First-principles data

[DFT-r2SCAN] ZnPbSe2 [Cm, No. 8], on the lattice of CdZnSe2: wavenumber of the lowest-lying optical phonon at the Brillouin zone centre (negative if imaginary) = 39.83 cm⁻¹
[r2SCAN+rVV10] Ba3SeS2 [C2/c, No. 15]: energy above the convex hull = 6 meV atom⁻¹, E_coh = 5.01 eV atom⁻¹, density = 4.55 g cm⁻³
[r2SCAN+rVV10] BiAgSr2S4 [P2/m, No. 10]: electron effective mass = 0.40 m₀
[r2SCAN+rVV10] C12H19Cl3O2 [P21, No. 4]: valence-band separation Ev1 − Ev2 = 0.00 eV
[DFT-r2SCAN] HfW2O8 [P213] (remark: signs depend on the cell's orientation): 41 component of the linear electro-optic tensor r = -0.26 pm/V
[r2SCAN+rVV10] TlLaTiO4 [P4/nmm]: energy above the convex hull = 28 meV atom⁻¹, E_coh = 6.30 eV atom⁻¹, density = 7.27 g cm⁻³, formation energy E_f calculated with spin–orbit coupling (SOC) = -3.002 eV atom⁻¹
[DFT-r2SCAN] IrCuAcO5 [P-1, No. 2]: Weiss temperature θW = -151 K
[HSE06+BSE] H4NF [P-43m, No. 215], +4.5% shear strain between [110] and [001]: binding energy of the lowest zero-momentum exciton = 1.089 eV, spectral position of the lowest-energy bright exciton = 7.465 eV, 589 nm refractive index with excitonic contributions included = 1.613; vs measured: unstrained H4NF (solid, P63mc): refractive index 1.315 (at 589 nm, hexagonal)
[DFT-PBEsol] 6H-perovskite MgBa3Sb2O9: enthalpy of formation = -2.37 eV atom⁻¹
[DFT-r2SCAN] Cu21OTe16 [Pm]: magnetic moment per atom = 0.00 μ_B/atom
[r2SCAN+rVV10] bulk Janus 3R-molybdenum sulfide selenide (remark: without LO-TO splitting): highest-frequency Γ mode without LO–TO splitting = 442 cm⁻¹; vs measured: MoSeS (Janus 2H-type monolayer, P3m1): highest zone-centre phonon 444 cm⁻¹ (monolayer, 10 K, Raman)
[DD-r2SCANH with spin-orbit coupling] Mo4SiSe8 [F-43m, No. 216]: DD-r²SCANH direct–fundamental gap difference Eg,dir − Eg = 0.34 eV
[r2SCAN+SOC] Sn2Hg2Sr [P21/m, No. 11]: enthalpy of formation = -0.39 eV atom⁻¹
[DFT-r2SCAN] Bi2SmO4I [P4/mmm, No. 123]: shear modulus G = 39.5 GPa, Young's modulus E = 99.8 GPa, negative ratio of transverse to axial strain = 0.26, density = 8.31 g cm⁻³, K = 64.0 GPa, elastic anisotropy (universal index) = 1.3
[r2SCAN shifted to the HSE06 gap] Na3Er3TeS8 [R-3m]: index of refraction at 589 nm for light polarized perpendicular to the c-axis = 2.94, refractive index n in the crystallographic c direction at λ = 589 nm = 2.51
[DFT-r2SCAN] spinel mercury chromium sulfide: spin moment at the Cr site = 2.79 μ_B; vs measured: ordered moment 2.71 μB (for Cr, 4.2 K)
[r2SCAN+rVV10] KCsSiSeS2 [C2/m, No. 12], at 300 K: median mean free path of heat carriers = 9.8 nm, κ-weighted median phonon speed = 1.8 km/s, κ-weighted median phonon relaxation time = 4.9 ps
[DFT-r2SCAN] Zr5Pt3 [P63/mcm]: magnetic moment per atom = 0.00 μ_B/atom
[DFT-r2SCAN] BaNi9P5 [P63/mmc]: density of electronic states at εF = 0.55 per eV per atom
[r2SCAN+rVV10] SrSc2Se4 [Pnma]: energy above the convex hull = 0.0 meV atom⁻¹, E_coh = 5.15 eV atom⁻¹, density = 4.78 g cm⁻³
[r2SCAN+SOC] Co6Sc12Si [Im-3, No. 204]: Sc orbital moment for magnetization along the a axis = -0.002 μ_B, Co orbital moment for magnetization along the a axis = 0.028 μ_B
[DFT-HSE06] ThAgPO [P4/nmm]: high-frequency dielectric constant ε∞ = 11.3, index of refraction (n) = 3.36, optical anisotropy Δn = 0.473, R (below Eg) = 0.293, electronic contribution to the polarizability = 12.9 Å³ per formula unit
[r2SCAN+U shifted to the HSE06 gap] Ta2FeBa3O9 [C2/m, No. 12]: principal index of refraction at λ = 589 nm with vibration direction 27° from c = 2.18, n(589 nm) at 17° from the b axis = 2.21, n (λ = 589 nm, E at 31° to a) = 2.22
[PET-OMAD-S+D3(BJ) (machine-learned potential)] ordered WSe1.5Te0.5 [P2/m, No. 10], 2D form, 2 layers: cleavage energy Ecl = 0.98 J m⁻²
[DFT-r2SCAN] TlAlGeO4 [P31c]: average partial charge on thallium by Bader partitioning = 0.80 e, average partial charge on aluminum by Bader partitioning = 2.58 e, average partial charge on germanium by Bader partitioning = 2.53 e, average partial charge on oxygen by Bader partitioning = -1.48 e
[DFT-r2SCAN] Cu2Pt8Co [C2/m, No. 12]: Co-3d N(EF) per eV per Co atom = 0.68, Pt-5d N(EF) per eV per Pt atom = 0.86, Cu-3d N(EF) per eV per Cu atom = 0.28
[SOGGA] TaZr2 [P6/mmm]: enthalpy of formation = 0.15 eV atom⁻¹
[DFT-HSE06] GaLaBaO4 [P212121, No. 19]: computed energy band gap = 5.66 eV
[DFT-HSE06] Sn2HgPdLi4 [P-4m2, No. 115]: computed energy band gap = 0.00 eV
[DFT-r2SCAN] Rb2KHg3F12 [C2/m]: E_coh = 2.70 eV atom⁻¹, density = 5.09 g cm⁻³, formation energy E_f calculated with spin–orbit coupling (SOC) = -1.913 eV atom⁻¹
[r2SCAN+rVV10] NiSr2Ge [R3m, No. 160]: average partial charge on strontium by Bader partitioning = 0.94 e, average partial charge on nickel by Bader partitioning = -0.74 e, average partial charge on germanium by Bader partitioning = -1.15 e
[DFT-HSE06] GaGeSe [R-3m]: computed energy band gap = 1.03 eV